Computed values

DFT (r2SCAN) run on Lu3CuO6 (space group P-1) finished: shear modulus G = 75.7 GPa, Young modulus = 197 GPa, negative ratio of transverse to axial strain = 0.30, density ρ = 9.33 g/cm3, bulk modulus = 164 GPa, universal anisotropy index (5G_V/GR + KV/KR − 6) = 0.78
r²SCAN with HSE06 band edges run on ZnGa2SiAs4 (space group I-42m), Sn replacing Ga, in the growth that favours it most finished: E_f(q = +1, EF = E_VBM) = -0.35 eV, E_f(q = 0, EF = E_VBM) = 1.31 eV, E_f(q = -1, EF = E_VBM) = 3.09 eV
DFT (r2SCAN) run on Zr3Zn4Sn2 (space group C2/m) finished: ε2 at 3 eV excluding the intraband (Drude) term = 17, ε2 at 5 eV excluding the intraband (Drude) term = 12
DFT (r2SCAN) run on Ir2ZnSi (space group P4/mmm) finished: shear modulus G = 97 GPa, Young modulus = 257 GPa
r²SCAN+rVV10 run on 3R-MoTe2 (space group R3m), self-trapped hole (remark: no self-trapped carrier was found) finished: polaron self-trapping energy = 0.00 eV
HSE06 with spin-orbit coupling run on CuCdGaS3 (space group C2221) finished: HSE06 direct–fundamental gap difference including SOC = 0.00 eV, SOC-induced band gap narrowing (HSE06) = 0.01 eV
r²SCAN+U run on Li2Ni3TeO8 (space group C2/m) finished: hull distance = 2 meV/atom, density ρ = 5.12 g/cm3, formation energy with SOC = -1.432 eV per atom
DFT (r2SCAN) run on CaEuAu2Ge2 (space group Imm2) finished: ΔHf = -0.79 eV per atom
DFT (PBEsol) run on SrGa2Al4 (space group Cmmm) finished: ΘD (elastic) = 257.1 K
DFT (r2SCAN) run on CaFe2S4 (space group I4/m) finished: electron effective mass = 1.83 m_e
rev-vdW-DF2 run on PtTe2O6F2 (space group P-3) finished: ΔHf = -0.97 eV per atom
PBEsol ΔSCF, scaled to measurement run on SrHf7O15 (space group P-1) finished: estimated position of the lowest-energy 4f–5d absorption of trivalent cerium = 3.13 eV
r²SCAN+rVV10 run on amorphous Y63Sc21Zr9Hf7 oxynitride with 25% N (remark: a learned potential made the glass) finished: density ρ = 5.21 g/cm3
r²SCAN shifted to the HSE06 gap run on HoIrF7 (space group P21) finished: refractive index in the long-wavelength limit = 1.66, electronic contribution to the dielectric constant = 2.74, refractive index n (λ = 589 nm) = 1.91, optical anisotropy Δn in the long-wavelength limit = 0.086, birefringence value (Δn) at λ = 589 nm = 0.231, direct absorption onset at α = 1 μm⁻¹ = 2.19 eV
r²SCAN+rVV10 run on Cs2SiOS2 (space group P-1) finished: energy spacing of the two uppermost valence bands = 0.00 eV
DFT (r2SCAN) run on GaN (space group P42/mnm) finished: ΔHf = -0.60 eV per atom; vs measured: GaN (P63mc): formation enthalpy = -100 kJ/mol